Compound	Space group	System	experimental value	Method	Remark	Result
LiIrIn2	Fm-3m	-	-	PET-OMAD-S (machine-learned potential)	-	polycrystalline shear modulus in the Voigt-Reuss-Hill approximation 37.86 GPa; E_Hill 101.9 GPa; C11 129.1 GPa; C12 100.1 GPa; C44 70.37 GPa; Poisson's ratio νH in the Hill approximation 0.345
SbB3O6	C2	-	-	r2SCAN+rVV10	-	crystallographic density Dx 3.89 g/cm^3; formation energy with respect to competing phases -23 meV atom⁻¹; cohesive energy (E_coh) 6.20 eV/atom
ZnTe	F-43m	-	longitudinal speed of sound 3.8 km/s (298 K), Debye temperature 223 K	PBE	-	polycrystalline P-wave velocity 3.674 km/s; polycrystalline shear wave velocity 2.034 km/s; Debye temperature derived from elastic moduli 218.3 K
HgPo	Fm-3m	-	-	isotropic Eliashberg theory in PBEsol, with spin-orbit coupling	-	superconducting transition temperature from isotropic Eliashberg theory including spin-orbit coupling 3.8 K
ordered In0.5Al0.5N	R-3m	-	In0.5Al0.5N (alloy, wurtzite, P63mc): optical gap 2.56 eV (film, sputtered on sapphire, degenerate n-type 10^20-10^21 cm-3, Burstein-Moss shifted)	HSE06@PBE	-	computed minimum direct energy gap 3.562 eV
NaI	Fm-3m	under 2 GPa pressure	NaI (Fm-3m): highest zone-centre phonon 115 cm⁻¹ (film, far-infrared transmission)	PET-OMAD-S (machine-learned potential)	without LO-TO splitting	highest phonon wavenumber at q = 0 (without LO–TO splitting) 146 cm-1
HfV2S4	C2/m	-	-	r²SCAN	-	net spin moment 0.00 μB per atom
WTa3SSe7	P3m1	-	-	LDA	-	near-Fermi-level density of states (DOS, window half-width ≈ 0.4 eV) 0.501 states/eV per atom
AlICl6	C2	-	-	rev-vdW-DF2	-	net spin moment 0.00 μB per atom
ordered ZnS0.5Se0.25Te0.25	Pmm2	(010) in-plane biaxial strain of -1%	-	TPSS	-	strain energy 3.641 meV atom⁻¹; mean in-plane stress σ∥ (positive = tensile) -1.171 GPa
chalcopyrite CdSnAs2	-	-	-	PBEsol	-	volume per atom 28.0 A^3/atom
SrAlSn	P6_3/mmc	-	-	r²SCAN	-	crystallographic density Dx 4.484 g/cm^3; average nearest-neighbor distance ⟨dNN⟩ 2.949 Å; length of lattice vector a 4.612 Å; unit-cell edge length c 18.76 Å; average distance from the Al site to its 7 nearest neighbors 3.051 Å